compound & method & cell volume \\
\hline
Zr5Ge3 (D8_8, P63/mcm, Z = 2) & experiment & 312.3 Å³, or 19.52 Å³ per atom \\
CuO (C2/c, 8 atoms per cell, diffraction) & experiment & 80.88 Å³, or 10.11 Å³ per atom \\
Bi2Sr2CaCu2O8 (2212, I4/mmm, Z = 2, oxygen content 8+delta, delta unspecified; tetragonal subcell) & experiment & 445.8 Å³, or 14.86 Å³ per atom \\
ZrB (fcc, Fm-3m, 8 atoms per cell) & experiment & 103.8 Å³, or 12.98 Å³ per atom \\
Tl4Sn5S12 (P-1, 42 atoms per cell, 293 K, diffraction) & experiment & 1073 Å³, or 25.54 Å³ per atom \\
Cr3C2 (Pnma, Z = 4, diffraction) & experiment & 144.3 Å³, or 7.21 Å³ per atom \\
KBOF2 (P21/c, Z = 12, 296 K, diffraction) & experiment & 801.9 Å³, or 13.36 Å³ per atom \\
Cu2CoSnS4 (stannite, I-42m, 16 atoms per cell, powder XRD) & experiment & 314.8 Å³, or 19.68 Å³ per atom \\
SiO2 (β-quartz, P6222, 9 atoms per cell) & experiment & 118.1 Å³, or 13.13 Å³ per atom \\
C12H2AgCl2N4 (P2/c, 42 atoms per cell, 110 K, diffraction) & experiment & 544.8 Å³, or 12.97 Å³ per atom \\
Sr2CoO2Cl2 (I4/mmm, 14 atoms per cell, powder X-ray diffraction) & experiment & 249.6 Å³, or 17.83 Å³ per atom \\
MgC2 (tetragonal, P42/mnm, Z = 2) & experiment & 77.14 Å³, or 12.86 Å³ per atom \\
NbNO (P21/c, Z = 4, diffraction) & experiment & 127.8 Å³, or 10.65 Å³ per atom \\
SiC (6H, P63mc, 12 atoms per cell, 298 K) & experiment & 124.3 Å³, or 10.36 Å³ per atom \\
CoSb3 (skutterudite, Im-3, Z = 8, 300 K, powder XRD Rietveld) & experiment & 737.5 Å³, or 23.05 Å³ per atom \\
C9H3BCl4F2N2 (P-1, 42 atoms per cell, 90 K, diffraction) & experiment & 577 Å³, or 13.74 Å³ per atom \\